First-principles data

compound	space group	system	method	remark	result	observed
hcp Y	P63/mmc	-0.75% biaxial strain in the (11-20) plane	r2SCAN	-	resistivity ρ at 300 K 59.2 micro-ohm cm	unstrained Y (α, P63/mmc): resistivity = 55 μΩ cm (298 K)
HgZnS₂	P6₃mc, #186	+2.25% uniaxial deformation along [11̄00], cell otherwise fixed	PBE+D3(BJ)	-	calculated minimum direct band gap 0.584 eV	-
NaCl-type BaTe	-	at p = 2 GPa	PBEsol	-	cell volume per atom 39.7 Å³/atom	BaTe (Fm-3m) at ambient pressure: volume = 42.62 Å³/atom (diffraction)
Pt₂CuAl	P4/mmm, #123	-	PBEsol	-	density of states within about 0.2 eV of the Fermi energy 0.186 states/eV per atom; G_VRH 95.05 GPa; E_Hill 249.9 GPa; elastic stiffness c11 336.9 GPa; elastic stiffness c12 157.7 GPa; elastic stiffness c13 188.0 GPa	-
CoTe	P6₃/mmc, #194	-	PBEsol	-	cell volume per atom 16.7 Å³/atom	-
Te₂Se	P1, #1	-	r2SCAN+rVV10	-	mass density 5.80 g/cm³; E_hull (compound itself excluded from the hull) 24 meV per atom; E_coh per atom 2.54 eV/atom	-
ScPt₂	Fd3̄m, #227	-	PET-OMAD-S (machine-learned potential)	-	cell volume per atom 17.0 Å³/atom	-
NaTi₂CO₂	P3̄m1, #164	-	r2SCAN+rVV10	-	mass density 4.38 g/cm³; E_hull (compound itself excluded from the hull) -36 meV per atom; E_coh per atom 6.30 eV/atom; D(E_F) 0.21 per eV per atom	-
SrCa₂MgPb₂	Pmn2₁, #31	-	PBEsol	doubtful: it includes the strain energy of another functional's geometry	enthalpy of formation -0.48 eV/atom	-
LiPd₂F₅	P2₁/m, #11	-	r2SCAN	-	maximum on-site magnetic moment 1.34 μ_B; saturation magnetic polarisation J_s 0.00 T; E(lowest non-FM order) − E(FM) -91 meV per magnetic atom	-
CoMn₂O₅(OH)	Pmn2₁, #31	-	r2SCAN+rVV10	-	maximum on-site magnetic moment 2.36 μ_B; saturation magnetic polarisation J_s 0.00 T; E(lowest non-FM order) − E(FM) -23 meV per magnetic atom	-
W₂MoS₃Se₃	-	2D sheet, in-plane uniaxial ε = +1.2%, ⊥ shortest lattice translation	HSE06@PBE	-	calculated band gap 2.28 eV	-
LiI	P6₃mc, #186	+4.5% [112̄0]/[0001] shear strain	r2SCAN	doubtful: the cells may differ in a second way, such as a distortion that only some of them made, so their differences needn't come from the stated change	calculated band gap 5.04 eV	LiI (P63mc): optical gap = 6.12 eV (film, exciton spectrum)
Ag₄FCl₃	P4/mmm, #123	under biaxial strain of +1% in the (110) plane	PBEsol	-	hole effective mass m_h* harmonically averaged over directions 0.659 m_0; strain-induced change in total energy 0.656 meV per atom; ⟨σ_∥⟩ (tension positive) 0.640 GPa	-
CuP₂	P2₁/c, #14	(001) face, 13.9 Å thick	PBE+D3	doubtful: it includes the strain energy of another functional's geometry	E_surf 1.50 J/m²	-
KLiTa₂O₆	P4mm, #99	-	r2SCAN	-	net spin moment 0.00 μB/atom	-